DFT results

## SrEuI4 [P2/m]
r2SCAN+rVV10 results
Bader volume averaged over Sr sites: 20.4 Å³
Bader volume averaged over Eu sites: 22.3 Å³
Bader volume averaged over I sites: 55.0 Å³

## BiCoSe (bismuth cobalt selenide) [P2₁3], F substituting for Se
r2SCAN with HSE06 band edges results
(1+/0) thermodynamic transition level above the valence band edge: 0.79 eV
donor ionization energy (1+/0): 0.04 eV

## MgCrO3 [Pnma]
r2SCAN+U results
average volume per atom: 9.3 Å3/atom

## rock-salt europium monoxide
B3LYP results
total magnetic moment per atom: 3.50 μ_B/atom
measured: saturation moment per atom 3.4 μB (ground state)

## Li-Ag-Al compound Li₄Ag₄Al [I4/mmm]
r2SCAN meta-GGA results
Ag-4d N(E_F) per eV per Ag atom: 0.041
Al-3p N(E_F) per eV per Al atom: 0.67

## Na-Ti-Bi compound NaTi₃Bi₅ [P6/mmm]
r2SCAN+rVV10 results
average volume per atom: 28.4 Å3/atom

## CaMgZn [Cmcm]
r2SCAN meta-GGA results
Mg–Zn nearest-neighbor distance: 2.87 angstrom
Ca–Zn nearest-neighbor distance: 3.20 angstrom

## Ni₄Si (nickel silicide) [Cmmm]
SOGGA results
formation energy per atom: -0.23 eV atom⁻¹

## Cs₂NaCrBr₆ (cesium sodium chromium bromide) [P-3m1]
r2SCAN+SOC results
μ_orb of Cr (spins ∥ [110]): 0.014 μ_B
μ_orb of Br (spins ∥ [110]): 0.002 μ_B

## SnO₂ (tin dioxide) [Pnma], (001) face, 16.9 Å slab
r2SCAN meta-GGA results
surface IP: 8.41 eV
measured: SnO2 (rutile, P42/mnm): surface ionisation energy 8.5 eV

## Fe-Co-Pt compound FeCo₂Pt [I4/mmm]
HSE06 hybrid DFT results
calculated E_gap: 0.00 eV

## ordered TiGe₀.₅Si₁.₅ [C222₁], T = 600 K
r2SCAN meta-GGA results
remark: metallic, and in good metals electrons carry most of the heat; by r2SCAN, their part is 58 W/(m K) at 300 K; the lattice part leaves out scattering by electrons, so may be too high
κ_ph: 5.4 W/m·K
isotopically pure lattice thermal conductivity: 5.5 W/m·K
κ_ph with boundary scattering for 100 nm grains: 3.7 W/m·K
lattice thermal diffusivity α_L: 2.0 mm²/s
isochoric volumetric heat capacity: 2.78 MJ/(m³ K)
heat-capacity-weighted anharmonic linewidth (% of frequency): 1.4